Calculated properties

Compound & Symmetry & System & Functional & Result & observed \\
\hline
tetragonal AgCuGa4 (101) & #123 & 10.2 Å thick & HSE06 & vacuum work function 4.22 eV & - \\
monoclinic La12Rh2Ir5 & #12 & - & r²SCAN & electronic density of states N(E_F) with SO coupling 0.79 per eV per atom; cohesive energy per atom with spin-orbit coupling (SOC) 5.29 eV per atom & - \\
Ba8CaB6N12 & Pm-3m & - & r²SCAN & calculated bandgap energy 2.64 eV & - \\
cubic double perovskite strontium aluminum tantalate & - & temperature: 300 & Boltzmann equation in r²SCAN & κ_l,avg (300 K, phonon BTE, r2SCAN) 9.44 W/(m·K); κ_lat along the lowest-conductivity axis (T = 300 K, r²SCAN) 9.40 W/(m·K); lattice thermal conductivity anisotropy ratio κ_max/κ_min at 300 K (BTE, r2SCAN) 1.00; mean fractional phonon linewidth at T = 300 K from r²SCAN Boltzmann transport calculations 1.83 %; relative coherence contribution to the lattice thermal conductivity at 300 K (BTE, r2SCAN) 7.25 % & - \\
tetragonal Ba2Ca2SbAsO & #107 & at 600 kelvin & r²SCAN+rVV10 & wavenumber below which modes carry 50% of the heat in a polycrystal with 100 nm grains 53 cm-1; wavenumber below which modes carry 90% of the heat in a polycrystal with 100 nm grains 212 cm-1 & - \\
hexagonal La2Mg6Zn3 & #189 & - & r²SCAN & average Bader volume of La 27.1 Å3; average Bader volume of Zn 41.3 Å3 & - \\
tetragonal GdMnSi & #129 & +0.5% (100) biaxial strain & GGA-PBEsol & unit cell dimension c 7.091 angstrom; density 7.380 g/cm³; average nearest-neighbour interatomic distance 2.568 angstrom; distance from silicon to the closest atom in its first coordination shell 2.393 angstrom; longest Si bond length in the first coordination shell 2.399 angstrom; out-of-plane strain ε_⊥ for the (100) orientation -0.478 % & unstrained GdMnSi (P4/nmm): a = 4.009, c = 7.183 Å (powder X-ray diffraction) \\
Cs2MgBr3Cl & Immm & - & r²SCAN+rVV10 & shortest Mg–Cl bond length 2.54 angstrom; shortest Mg–Br bond length 2.68 angstrom; shortest Cs–Br bond length 3.58 angstrom & - \\
trigonal HfMoS3Te & #156 & +0.8% (0001) biaxial strain & r²SCAN+rVV10 & lowest zone-center optical phonon frequency (negative if imaginary) 23.33 cm-1 & - \\
tetragonal Ba2AtBr3 & #115 & - & r²SCAN shifted to the HSE06 gap + spin-orbit coupling & lowest photon energy with direct absorption coefficient α_dir ≥ 1 μm⁻¹ 4.44 eV; calculated absorption threshold measured from the band-gap energy 0.29 eV; lowest photon energy with direct absorption coefficient α_dir ≥ 10 μm⁻¹ 4.84 eV; absorption coefficient at 589 nm from direct transitions 0.00 per μm; η_max of an ideal 0.5 μm thick solar cell (direct transitions only) 0.0 % & - \\
Ca2Y4SO7 & R3m & - & G0W0+BSE & binding energy E_bind of the lowest momentum-direct exciton 0.652 eV; index of refraction n at a wavelength of 589 nm accounting for electron-hole attraction 1.968 & - \\
hexagonal YPtP & #194 & - & r²SCAN & small-sphere absorption in water over the 400–700 nm range 18 μm²/μm³; small-sphere absorption in water over the 700–1350 nm range 8.6 μm²/μm³ & - \\